DFT results

With DFT (r2SCAN), we obtain for cubic LaRuGa3 [Pm-3m, #221] a stiffness matrix element C11 of 162 GPa, a stiffness matrix element C12 of 78.9 GPa and a stiffness matrix element C44 of 68.7 GPa. Calculations on cubic ScMo2 [Fd-3m, #227] with DFT (r2SCAN) yield a stiffness matrix element C11 of 227 GPa, a stiffness matrix element C12 of 138 GPa and a stiffness matrix element C44 of 59.9 GPa. With r2SCAN+rVV10, we obtain for Ge (100) covered by Bi2Al4O9 (001), lattice match 3 an interface separation energy of 0.805 J/m^2, a minimum distance across the interface d_min of 1.88 Å and an interface dipole (ID) of -1.09 eV. Calculations on monoclinic Ag2SiSe3 [P21/c, #14] with HSE06 + SOC yield an undoped conductivity σ divided by scattering time τ at 900 K of 0.00024 ×10¹⁸ per Ω m s. With DFT (PBEsol), we obtain for RbLiPdF6 [P312] a Voigt–Reuss–Hill shear modulus of 11.98 GPa, an E_VRH of 31.27 GPa, an elastic tensor component C11 of 42.82 GPa, an elastic tensor component C12 of 18.27 GPa and an elastic tensor component C13 of 18.43 GPa. Calculations on tetragonal AgSnSeS [P4mm, #99] with r2SCAN+rVV10 yield a volume-specific absorption cross-section σ_abs/V of a small sphere in H₂O (400–700 nm) of 13 μm²/μm³ and a volume-specific absorption cross-section σ_abs/V of a small sphere in H₂O (700–1350 nm) of 12 μm²/μm³. Calculations on monoclinic ScHfAu [C2/m, #12] with DFT (r2SCAN) yield a scandium electric field gradient (V_zz) of -1.33 ×10²¹ V/m², an electric field gradient asymmetry η at the scandium nucleus of 0.65, a magnitude of C_Q(Sc) of 7.08 MHz, a highest zero-field quadrupole resonance frequency of the Sc nuclei of 1.45 MHz and an electric field gradient asymmetry η at the hafnium nucleus of 0.94. Calculations on Be2BO3H [R-3c] (-3% biaxial strain in the (0001) plane) with HSE06+BSE yield a binding energy of the lowest Q = 0 exciton of 1.410 eV, a spectral position of the lowest-energy bright exciton of 6.473 eV and an index of refraction at 589 nm (excitons included) of 1.666. Calculations on Sc4Sb3Se [Cmmm] with Eliashberg theory (on r2SCAN's linear response, with PBEsol's spin-orbit correction) yield an electronic heat capacity coefficient calculated with r2SCAN, after any correction for spin-orbit interaction of 6.62 mJ/(mol K²), a r2SCAN superconducting critical temperature from the anisotropic Eliashberg equations with any spin–orbit coupling (SOC) correction applied of 0.0 K, an electron-phonon coupling strength of 0.19, a superconducting critical temperature T_c from the isotropic Eliashberg equations of 0.0 K, a r2SCAN λ⟨ω²⟩ with spin-orbit correction where applied of 84 meV² and an Allen-Dynes logarithmic average frequency ω_ln (r2SCAN, any SOC correction included) of 18.7 meV. As measured, Ni2InSbO6 (R3) has an ordered moment of 1.89 μB (trigonal corundum-related Ni3TeO6 type, for Ni, 1.7 K, neutron powder diffraction). With r2SCAN+rVV10, we obtain for rhombohedral Ni2InSbO6 [R3, #146] a largest atom-resolved magnetic moment of 1.61 μB, a saturation magnetic polarisation J_s of 0.00 T and an energetic preference for ferromagnetism over the lowest-lying alternative ordering of -36 meV per magnetic atom. Calculations on the (100) surface of NaAg4Cl5 [I4/mmm] (5.8 Å film) with DFT (PBEsol) (remark: doubtful: the cells may differ in a second way, such as a distortion that only some of them made, so their differences needn't come from the stated change) yield a CBM depth below vacuum of 4.20 eV. Calculations on free carriers (electrons) in monoclinic Cu2MgSiTeSe3 [Cm, #8] with r2SCAN + SOC yield a peak relaxation-time-normalized power factor at 300 K with S at least 100 μV K⁻¹ in absolute value of 1.6 ×10¹⁰ W/(m K² s), a peak relaxation-time-normalized power factor at 600 K with S at least 100 μV K⁻¹ in absolute value of 8.2 ×10¹⁰ W/(m K² s) and a peak relaxation-time-normalized power factor at 900 K with S at least 100 μV K⁻¹ in absolute value of 27 ×10¹⁰ W/(m K² s). With DFT (r2SCAN), we obtain for Sc3Ag4Ge2Si2 [Immm] an interband ε_2 at 0.5 eV of 31, an interband ε_2 at 0.75 eV of 20, an interband ε_2 at 1 eV of 18, an interband ε_2 at 1.25 eV of 18, an interband ε_2 at 1.5 eV of 17 and an interband ε_2 at 2 eV of 23. With DFT (r2SCAN), we obtain for tetragonal Ti4AgZn5 [P4/mmm, #123] a ħω_p of 4.20 eV, a Fermi-surface rms average of v_F of 4.92 ×10⁵ m/s, a product of resistivity and mean free path of 14.5 ×10⁻¹⁶ Ω m², a smallest principal plasma frequency of 2.07 eV, a Drude plasma energy (maximum over directions) of 4.92 eV and a resistivity × MFP along the best axis of 10.6 ×10⁻¹⁶ Ω m². Calculations on free carriers (electrons) in triclinic La2Ti3O9 [P-1, #2] with HSE06 + SOC yield a thermoelectric power at 600 K and a carrier density of 1e+18 cm⁻³ of -710 μV/K, a thermoelectric power at 600 K and a carrier density of 1e+19 cm⁻³ of -511 μV/K, a thermoelectric power at 600 K and a carrier density of 1e+20 cm⁻³ of -312 μV/K and a thermoelectric power at 600 K and a carrier density of 1e+21 cm⁻³ of -105 μV/K. Calculations on Y2Rh3Ge5 [Ibam] with DFT (r2SCAN) yield a B_0 of 136 GPa. Calculations on electrons in Cu2MgSiS4 [I-42m] with r2SCAN + SOC yield a thermoelectric power at 600 K and a carrier density of 1e+18 cm⁻³ of -444 μV/K, a thermoelectric power at 600 K and a carrier density of 1e+19 cm⁻³ of -256 μV/K, a thermoelectric power at 600 K and a carrier density of 1e+20 cm⁻³ of -139 μV/K and a thermoelectric power at 600 K and a carrier density of 1e+21 cm⁻³ of -113 μV/K. Calculations on orthorhombic Ta3Ru4Cu [Pmmm, #47] (+3% uniaxial strain along [001]) with HISS+SOC yield an average volume per atom of 15.1 Å³/atom. Calculations on C32H28F6N8O4Zn [P-1] with hybrid DFT (HSE06) yield a calculated minimum direct band gap of 5.27 eV and a calculated energy gap including spin-orbit interaction of 5.25 eV. Calculations on Si substituting for As (site 1 of 6) in In2Ga5PAs6 [Cm] (1 in 18) with r2SCAN+rVV10 (remark: doubtful) yield an energy of substitution of 1.47 eV. With DFT (r2SCAN), we obtain for rhombohedral KLu2FeSe6 [R-3, #148] a formation enthalpy of -1.13 eV per atom. With DFT (r2SCAN), we obtain for hexagonal HfTiAsP [P-6m2, #187] an average volume per atom of 17.5 Å³/atom. With DFT (r2SCAN), we obtain for 77.6TiO2–9.3La2O3–13.1HfO2 glass (mol%) (remark: a learned potential made the glass) a static dielectric constant of 30.094. Calculations on ZnIn4P4S [R3m] with r2SCAN+rVV10 yield a m* of holes parallel to the (001) plane of 0.47 m_0 and a m_h* along c of 21 m_0.